DFT results

MACE-MPA-0 (machine-learned potential) predicts that Gd6Ga2CO [Fm-3m] has a volume of 22.7 Å3/atom.
PBEsol gives Mg3Hg2ZnTe6 [Cm] (on the lattice of Cd3Hg2ZnTe6) an effective mass of electrons of 0.09 m_0.
BEEF-vdW predicts that the In-Au-Zn-Ga compound InAu2ZnGa [#156] has a volume of 22.1 Å3/atom.
r2SCAN gives the Nb-Mn-Rh compound NbMnRh14 [#123] a calculated electronic band gap of 0.00 eV.
r2SCAN gives a neutral In vacancy in Sc2InS [R-3m] (In-rich) a defect formation energy of 2.32 eV.
PBEsol with spin–orbit coupling gives the nickel palladium antimonide Ni2PdSb6 [#162] a maximum phonon energy of 31 meV.
r2SCAN+U predicts that the potassium chromium oxide KCrO2 [#194] has a shear modulus μ of 78.7 GPa, a Young's modulus of 196 GPa, a Poisson's ratio σ of 0.24, a ρ of 4.27 g/cm3, a bulk modulus B of 128 GPa and a Ranganathan–Ostoja-Starzewski anisotropy index of 0.25.
r2SCAN gives the Ce-Ru-Hg compound Ce6Ru2Hg [#12] a calculated SOC-corrected band gap of 0.00 eV.
r2SCAN gives the manganese vanadium oxide Mn3V2O8 [#2] (at the lattice parameters of Zn3V2O8) a magnetic moment of 1.15 μ_B/atom.
r2SCAN predicts that PtSiS [#198] has an elastic stiffness C11 of 327 GPa, an elastic stiffness C12 of 75.6 GPa and an elastic stiffness C44 of 75.1 GPa.
PBEsol predicts that Sm2Mn3Sb4S12 [#12] has an enthalpy of formation of -0.79 eV atom⁻¹.
PBEsol predicts that the Ta-Mo compound Ta6Mo [#139] (under 1.5 GPa) has a density of states within about 0.2 eV of the Fermi energy of 1.151 states/eV per atom.
r2SCAN gives CaFeSi [P4/nmm] a zz component of the Ca electric-field-gradient tensor in its principal axis system of 0.19 ×10²¹ V/m², an asymmetry parameter η of the Ca EFG tensor of 0.24, a magnitude of CQ(Ca) of 0.186 MHz, a highest pure quadrupole resonance frequency of calcium of 0.040 MHz, a zz component of the Fe electric-field-gradient tensor in its principal axis system of 1.31 ×10²¹ V/m² and an asymmetry parameter η of the Fe EFG tensor of 0.72.
HSE06 predicts that a H interstitial in calcium bismuth oxide CaBi2O4 [#15] has a trap level Et − Ev (1+/1-) of 3.15 eV and a trap depth Ec − Et (1+/1-) of 0.52 eV.
r2SCAN+rVV10 predicts that 1T-NbSe2 [P-3m1] has a ħω_p (intraband, unscreened) of 4.15 eV, a minimum Drude plasma frequency over polarization directions of 2.45 eV, a position of the lowest plasmon resonance of 20.72 eV, a solar absorptance of an opaque sample of 55 % and an energy width ΔE of the hyperbolic window of 0.02 eV. In the lab, NbSe2 (P63/mmc) shows a plasma energy of 2.71 eV (in the basal plane, from the integrated optical conductivity, on a single crystal).
r2SCAN+rVV10 with HSE06 band edges predicts that Cu on Mg's site in Cu2MgGeTe4 [I-42m] (in the growth that favours it most) has an energy of defect formation with the Fermi level at the gap centre of -0.02 eV.
r2SCAN+rVV10 gives Ba6Bi2AsN [#14] an elastic stiffness C44 of 17.3 GPa, an elastic stiffness C55 of 15.3 GPa, an elastic stiffness C66 of 16.2 GPa, an elastic stiffness C15 of 1.3 GPa, an elastic stiffness C25 of 1.7 GPa and an elastic stiffness C35 of -3.7 GPa.
r2SCAN+rVV10 gives C17H12FNO3 [P21] a hull distance of 254 meV per atom, a cohesive energy (E_coh) of 5.32 eV atom⁻¹ and a ρ of 1.55 g/cm3.
r2SCAN predicts that the Y-Ag-Zn-In compound YAgZnIn [#216] (remark: metallic, and in good metals electrons carry most of the heat) has a Pugh ratio (K/G) of 2.55, a longitudinal sound velocity of 3.98 km s⁻¹, a transverse sound velocity of 2.02 km s⁻¹, an average sound velocity of 2.26 km s⁻¹, a Debye temperature of 247 K and a κph,min of 0.60 W m-1 K-1.
r2SCAN gives La2AsS [#123] a density of states within about 0.2 eV of the Fermi energy of 0.386 states/eV per atom and a mean carrier speed at the Fermi energy of 6.625 10⁵ m/s.
r2SCAN+rVV10 gives the Fm-3m Al(100)/Fm-3m Ir2P(100) interface an ideal work of separation of 6.41 J/m², a d_min (film–substrate) of 2.50 angstrom and a work function of Al minus that of Ir2P of -0.893 eV.
r2SCAN gives the Co-Ru-Ir compound Co2Ru2Ir5 [#2] an elastic stiffness C45 of -0.9 GPa, an elastic stiffness C46 of 42.6 GPa and an elastic stiffness C56 of 3.1 GPa.
r2SCAN predicts that the neptunium nickel silicide NpNiSi3 [#107] has a nearest-neighbour bond length d(Ni–Si) of 2.25 angstrom and a nearest-neighbour bond length d(Np–Si) of 3.02 angstrom.
r2SCAN and r2SCAN+rVV10 predicts that monoclinic CsSnCl3 has a static k value of 8.0.
r2SCAN+rVV10 predicts that the potassium calcium neptunium bromide KCa2NpBr8 [#10] has a magnetic moment of 0.00 μ_B/atom.
r2SCAN shifted to the HSE06 gap predicts that the lithium plutonium oxide LiPuO3 [#62] has a calculated energy difference ΔE (absorption onset minus band gap) of 0.31 eV, a lowest photon energy with direct absorption coefficient α_dir ≥ 10 μm⁻¹ of 2.76 eV, an absorption coefficient at 589 nm from direct transitions of 0.22 per μm and a maximum theoretical PV efficiency for a 0.5-micrometer-thick absorber (direct absorption only) of 15.7 %.
r2SCAN gives the niobium gold carbide Nb4AuC2 [#63] an interband part of Im ε(ω) at a photon energy of 0.5 eV of 57, an interband part of Im ε(ω) at a photon energy of 0.75 eV of 53, an interband part of Im ε(ω) at a photon energy of 1 eV of 47, an interband part of Im ε(ω) at a photon energy of 1.25 eV of 39, an interband part of Im ε(ω) at a photon energy of 1.5 eV of 31 and an interband part of Im ε(ω) at a photon energy of 2 eV of 23.
r2SCAN+rVV10 predicts that C11H13ClN2O [P-1] has a zz component of the O electric-field-gradient tensor in its principal axis system of 15.2 ×10²¹ V/m², an asymmetry parameter η of the O EFG tensor of 0.64, a magnitude of CQ(O) of 9.42 MHz, a highest pure quadrupole resonance frequency of oxygen of 2.65 MHz, a zz component of the Cl electric-field-gradient tensor in its principal axis system of 5.12 ×10²¹ V/m² and an asymmetry parameter η of the Cl EFG tensor of 0.34.
r2SCAN+rVV10 predicts that the (11-20) facet of ordered Mg0.5Zn0.5Te0.5Se0.5 [#160] (outermost layer MgZnTeSe, subsurface MgZnTeSe) has a surface energy of 0.52 J/m².
r2SCAN gives the potassium copper mercury fluoride KCuHgF6 [#149] a magnitude of CQ(Cu) of 1.45 MHz, a highest pure quadrupole resonance frequency of copper of 0.725 MHz, a zz component of the F electric-field-gradient tensor in its principal axis system of 11.0 ×10²¹ V/m² and an asymmetry parameter η of the F EFG tensor of 0.80.
r2SCAN gives the Sr-Rh-Ga compound Sr2RhGa7 [#115] an energy width ΔE of the hyperbolic window of 0.00 eV and a mean ε2 over 800–2500 nm (interband only, no Drude term) of 28.
r2SCAN shifted to the HSE06 gap predicts that SmMo2SbO9 [C2/c] (remark: 4f levels left out) has a lowest photon energy with direct absorption coefficient α_dir ≥ 1 μm⁻¹ of 4.37 eV, a calculated energy difference ΔE (absorption onset minus band gap) of 0.11 eV, a lowest photon energy with direct absorption coefficient α_dir ≥ 10 μm⁻¹ of 4.59 eV, an absorption coefficient at 589 nm from direct transitions of 0.00 per μm and a maximum theoretical PV efficiency for a 0.5-micrometer-thick absorber (direct absorption only) of 0.0 %.